Calculated properties

We ran r²SCAN+U on SrNiF4 [Cmc21] and found that its magnetization M is 0.00 μ_B/atom.
When B19 TiPd [Pmma] is calculated with PBE+D3, the a is 4.531 Å, the unit-cell parameter b is 2.755 Å and the c-axis length is 4.827 Å. Experiment gives TiPd (Pmma) a = 4.56 Å (powder, X-ray diffraction, on the paper's own axes).
We ran r2SCAN meta-GGA on Mg2PdO4 [Imma, no. 74] and found that its average Bader volume per Mg atom is 4.9 Å^3, its average Bader volume per Pd atom is 10.9 Å^3 and its average Bader volume per O atom is 13.9 Å^3.
When Ba3AlN3 [P63/m] is calculated with r2SCAN meta-GGA, the energy above hull (E_hull) is 79 meV atom⁻¹, the crystal binding energy relative to isolated atoms is 4.31 eV per atom and the density ρ is 4.92 g/cm3.
We ran r2SCAN meta-GGA on the (312) CuAl2-type Mo2B surface and found that its surface energy per unit area is 3.23 J m-2.
When beryl (Be3Al2Si6O18) (on the r2SCAN structure) is calculated with GGA-PBEsol (remark: on the structure from r²SCAN, of the electrons alone, at long wavelengths), the refractive index (RI) is 1.60 and the refractive index anisotropy (Δn) is 0.00286. Measurements on it find a refractive index of 1.579 (beryl, at 589 nm) and a size of the birefringence of 0.003 (at 589 nm, optically negative, refractometer).
When CaReO4Cl·2H2O [Cmcm] is calculated with r²SCAN with spin–orbit coupling, the VB spin splitting is 0.00 meV, the valence-band spin-splitting coefficient α is 0.00 eV Å, the spin splitting Δ_CB is 0.00 meV and the spin-splitting coefficient α_CB is 0.00 eV Å.
When BaPt4In4 [P4_2/nmc, no. 137] is calculated with r2SCAN meta-GGA, the 5p orbital population per Ba atom (occupied states) is 6.0, the band center ε_5p − E_F of occupied Ba states is -13.83 eV, the 5d orbital population per Pt atom (occupied states) is 9.1, the band center ε_5d − E_F of occupied Pt states is -3.01 eV, the 5s orbital population per In atom (occupied states) is 1.2 and the band center ε_5s − E_F of occupied In states is -5.88 eV.
We ran HSE06 hybrid DFT on Sr2YPtO6 [P2_1/c, no. 14] and found that its calculated band-gap energy is 0.80 eV.
We ran r2SCAN meta-GGA on WCoRu [Ima2, no. 46] and found that its Drude plasma frequency is 3.43 eV, its RMS Fermi velocity is 2.74 ×10⁵ m/s, its electrical resistivity times electron MFP is 12.5 ×10⁻¹⁶ Ω m², its smallest principal plasma frequency is 2.80 eV, its highest plasma frequency ω_p in any direction is 4.15 eV and its figure of merit ρλ along the optimal transport axis is 8.74 ×10⁻¹⁶ Ω m².
When AuCuGa2Te4 [I-42m, no. 121] is calculated with WC, the incompressibility is 56 GPa.
We ran r²SCAN+U+rVV10 on Tl2GaTiCl6 [P-1, no. 2] and found that its saturation magnetic polarisation J_s is 0.043 T.